| crystal | space group | functional | remark | net magnetization [Bohr magnetons per atom] | measured |
|---|---|---|---|---|---|
| InNbS$_2$ | P-6m2 | DFT (PBEsol) | - | 0.0 | - |
| Th$_6$InAlC$_2$ | Fm-3m | r2SCAN meta-GGA | - | 0.0 | - |
| MoNiP8 | P-31c | r2SCAN meta-GGA | - | 0.0 | - |
| Hf$_2$OsTe$_2$ | R3m | r²SCAN+rVV10 | - | 0.0 | - |
| NaAcTcO$_4$ | Aem2 | r2SCAN meta-GGA | - | 0.0 | - |
| cubic BaPbO3 | Pm-3m | r²SCAN+rVV10 | - | 0.0 | - |
| Ni6Si2B | P-62m | DFT (PBEsol) | - | 0.0 | - |
| NaYbS$_2$ | R-3m | r2SCAN meta-GGA | - | 0.0 | saturation moment per atom 0.4 μB (in a saturating field, in the basal plane, high-field magnetization) |
| KFePdF$_6$ | P4/nmm | r²SCAN+U | - | 0.3 | - |
| TaNbAs | P-3m1 | DFT (PBE) | - | 0.0 | - |
| MgCdGeSe$_4$ | I-4 | r2SCAN meta-GGA | - | 0.0 | - |
| Sc$_4$In$_3$Pb | Im-3m | r2SCAN meta-GGA | - | 0.0 | - |
| BaPaUO$_6$ | P4$_2$/mmc | r²SCAN+U | the magnetic order is undecided | 0.1 | - |
| BiSnSbO$_6$ | P312 | r2SCAN meta-GGA | - | 0.0 | - |
| BaSrGe$_2$O$_6$ | Fm-3m | r2SCAN meta-GGA | - | 0.0 | - |
| BiBeHBO$_4$(OH) | Cc | r²SCAN+rVV10 | - | 0.0 | - |
| La2O2Se | P-3m1 | r2SCAN meta-GGA | - | 0.0 | - |
| ThCoAl | P-62m | DFT (PBE) | - | 0.0 | - |
| MnFe$_3$Co$_2$Si$_2$ | P-4m2 | DFT (PBE) | - | 1.1 | - |
| K2Zn3Se4 | C222 | HSE06 hybrid DFT | - | 0.0 | - |
| LiBeB2N3 | Cm | DFT (PBE) | - | 0.0 | - |
| CdSiN$_2$ | I-42d | HSEsol | - | 0.0 | - |
| ScPt2In | I4/mmm | r2SCAN meta-GGA | - | 0.0 | - |
| La$_6$Ru$_3$I$_2$ | C2/m | r2SCAN meta-GGA | - | 0.0 | - |
| monoclinic Ti2KICl4 | C2/m | r²SCAN+U | - | 0.0 | - |
| MgNiN | P-6m2 | DFT (PBEsol) | - | 0.0 | - |
| UNS | P4/nmm | r2SCAN meta-GGA | - | 0.3 | - |
| HgBeGeS4 | I-4 | r2SCAN meta-GGA | - | 0.0 | - |
| AuGaAl | F-43m | DFT (PBEsol) | - | 0.0 | - |
| RhCuBe$_2$ | P4/mmm | r2SCAN meta-GGA | - | 0.0 | - |
| TiV$_6$Os | Pm-3 | r2SCAN meta-GGA | - | 0.0 | - |
| CsCrVCl$_6$ | P3m1 | r²SCAN+U+rVV10 | - | 0.0 | - |